Simulation summary

ScInAlN3 in P3m1 (on the lattice of ScInGaN3) was studied in GW (G0W0@PBE), where its computed smallest direct gap equals 3.245 eV. BaMnSn in P4/nmm was studied in r2SCAN+rVV10, where its volume equals 31 Å³/atom. Within Stillinger-Weber (force field), hawleyite (CdS) (-3.6% biaxial strain in the (001) plane) is found to have a volume of 24 Å³/atom. In experiments on unstrained CdS (F-43m), the volume is 24.81 Å³/atom (diffraction). Within DD-r2SCANH with spin-orbit coupling, SrAgTeF in P4/nmm is found to have an excess of the least direct gap over the band gap by DD-r2SCANH of 0.00 eV. Within PET-OMAD-S (machine-learned potential), NaBi in P4/mmm is found to have a shear modulus (Hill average) of 15.08 GPa, a Young's modulus (Hill average) of 38.77 GPa, an elastic constant C11 of 77.74 GPa, an elastic constant C12 of 8.90 GPa, an elastic constant C13 of 15.39 GPa and an elastic constant C33 of 43.09 GPa. Within DFT-PBE, Mg4Au5Sn4 in P-43m is found to have a density of 8.93 g/cm³, an energy above competing phases of 45 meV/atom, a cohesive energy of 3.00 eV/atom and a states at Fermi level of 0.37 per eV per atom. LiCuBe4 in F-43m was studied in DFT-r2SCAN, where its net moment equals 0.0 μB/atom. Within DFT-r2SCAN, Ta2NbN3 in P-6 is found to have an energy of formation of -1.4 eV/atom.